DFT results

formula; symmetry; system; expt.; theory; remark; result
Pd2Pt2Al; C2/m; -; -; DFT-PBEsol; -; energy of formation -0.51 eV per atom
Li4CoMn3(PO4)4; Pm; -; -; r²SCAN+U; -; "largest atomic moment 4.23 μB; magnetisation 0.08 T; lead of parallel spins over the best other order -13 meV per magnetic atom"
Ni6GeAs; P4/mmm; -; -; DFT-r2SCAN; -; "width of hyperbolic range 0.00 eV; mean interband ε2 from 800 to 2500 nm 45"
α-O; C2/m; at 3 GPa; -; rVV10; -; lowest optical phonon at the zone centre (negative if imaginary) 176.7 cm⁻¹
PdAgAl2; Fm-3m; -; -; DFT-r2SCAN; -; "interband ε2 (3 eV) 13; interband ε2 (5 eV) 5.4"
CoGe2; C2/m; (100) surface, 3.6 Å film; -; HISS; doubtful: it includes the strain energy of another functional's geometry; surface energy 1.25 J/m²
Sr4ThO4N; I4/mmm; (001) surface plane; -; r²SCAN+rVV10; -; surface energy 0.55 J/m²
Mg3Pd13; Amm2; -; -; DFT-r2SCAN; -; nearest neighbours (Mg–Pd) 2.68 Å
HfTi2O6; C2/m; holes; -; HSE06+SOC; -; "highest power factor over relaxation time (300 K) 32 ×10¹⁰ W/(m K² s); highest power factor over relaxation time (600 K) 57 ×10¹⁰ W/(m K² s); highest power factor over relaxation time (900 K) 68 ×10¹⁰ W/(m K² s)"
InGeNbO6; P42nm; -; -; DFT-r2SCAN; -; "shear modulus 100 GPa; Young's modulus 260 GPa; Poisson ratio 0.30; density 6.18 g/cm³; hydrostatic bulk modulus 216 GPa; universal anisotropy index 1.3"
Ta2RuAl3; P63/mmc; -; -; DFT-HSE06; -; calculated band gap 0.00 eV
Ta2Ni9Sn; P4/mmm; -; -; DFT-r2SCAN; -; "shear modulus 86.7 GPa; Young's modulus 229 GPa; Poisson ratio 0.32; density 11.4 g/cm³; hydrostatic bulk modulus 213 GPa; universal anisotropy index 0.37"
MoWCo4Ni2; Cmmm; +2.4% biaxial strain in the (010) plane; -; EAM (force field); doubtful: it relaxed to a cell whose proportions differ from the given one's by over 8%; "energy relative to the unstrained cell 4.610 meV/atom; mean in-plane stress, positive in tension 2.005 GPa"
LiInAs; P-3m1; -; -; DFT-r2SCAN; -; "electron density of states mass 0.067 m_e; effective density of conduction states at 300 K 4.4e+17 per cm³; distance to the next conduction band 1.31 eV; hole mass 0.15 m_e; hole density of states mass 0.35 m_e; effective density of valence states at 300 K 5.1e+18 per cm³"
hexagonal barium monoaluminate; P63; titanium substituting for aluminum (TiAl), site 6c at 0.15 0.33 0.7; -; r²SCAN with HSE06 band edges; -; emission width at 300 K (hole capture at charge 0) 0.85 eV
Sc3Co8Ga; R3m; -; -; DFT-r2SCAN; -; "states at the Fermi level per eV per atom of its element (Sc 3d) 0.44; states at the Fermi level per eV per atom of its element (Co 3d) 1.14; states at the Fermi level per eV per atom of its element (Ga 4s) 0.029; states at the Fermi level per eV per atom of its element (Ga 4p) 0.50"
Ca4TiSn3Si4O20; P-1; -; -; DFT-r2SCAN; -; energy of formation -2.89 eV per atom
Ca6Sb2AsP; P21/c; arsenic vacancy (VAs), in the growth that favours it most; -; r²SCAN+rVV10 with HSE06 band edges; -; "formation energy with Fermi level at valence band top (charge +3) -0.04 eV; formation energy with Fermi level at valence band top (charge +2) -0.10 eV; formation energy with Fermi level at valence band top (charge +1) 0.67 eV; formation energy with Fermi level at valence band top (charge 0) 2.12 eV; formation energy with Fermi level at valence band top (charge -1) 4.11 eV"
C2H8Co3O10S2; P21/c; -; -; r²SCAN+rVV10; -; elastic constant (C46) -2.3 GPa
MgZnSnO4; Imma; -; -; DFT-r2SCAN; -; "mean Bader basin volume (Mg) 4.5 Å³; mean Bader basin volume (Zn) 11.2 Å³; mean Bader basin volume (Sn) 9.8 Å³; mean Bader basin volume (O) 13.7 Å³"
vanadia; Cmcm; -; V2O5 (Pmmn): volume = 12.80 Å³/atom (292 K, diffraction); r²SCAN+U; -; volume 14.8 Å³ per atom
Na3Ca2PaTe6; C2/m; -; -; r²SCAN+rVV10 shifted to the HSE06 gap; -; "calculated onset above band gap 0.22 eV; onset of direct absorption at 10 per μm 2.69 eV; direct absorption at 589 nm 0.00 per μm; efficiency of an ideal solar cell 0.5 μm thick by direct absorption 12.6 %"
Pd5AgGa; P4/mmm; -; -; DFT-r2SCAN; -; states at the Fermi level 0.55 per eV per atom
Sc4CSe3; I4/mmm; -; -; DFT-r2SCAN; -; "mean Bader basin volume (Sc) 11.0 Å³; mean Bader basin volume (C) 21.4 Å³; mean Bader basin volume (Se) 28.3 Å³"
ScSbS3; P21/m; -; -; optB86b-vdW; -; "barrier to sliding 1.59 meV/Å²; barrier to sliding, at the harder gap if there are two 1.59 meV/Å²"
LiMnSb; P4/nmm; -; -; HLE16; -; largest spin moment on one atom 4.423 μB
TiTa3Ir4; P4/mmm; -; -; DFT-r2SCAN; -; "shear modulus 112 GPa; Young's modulus 297 GPa; Poisson ratio 0.33; density 18.1 g/cm³; hydrostatic bulk modulus 285 GPa; universal anisotropy index 0.52"
delafossite copper indium oxide; R-3m; +4.5% shear strain between [1-100] and [11-20]; -; DFT-PBEsol; -; "energy relative to the unstrained cell 4.322 meV/atom; shear stress 2.254 GPa"
Be4Zn2Se5Te; P3m1; +0.5% biaxial strain in the (0001) plane; -; DFT-PBEsol; -; calculated band gap 1.89 eV
ZnInF5; C2/c; -; -; DFT-r2SCAN; -; "gap slope with pressure 7.3 meV/GPa; calculated gap slope with log volume -0.72 eV; calculated least direct gap slope with log volume -0.45 eV; hydrostatic bulk modulus 98.8 GPa"
Nd5Ir2; C2/c; -; -; DFT-r2SCAN; 4f moments left out; net moment 0.00 μB per atom
TaCo3Si5; I-4m2; -; -; SCAN+rVV10; -; density of states within about 0.2 eV of the Fermi level 0.287 states/eV per atom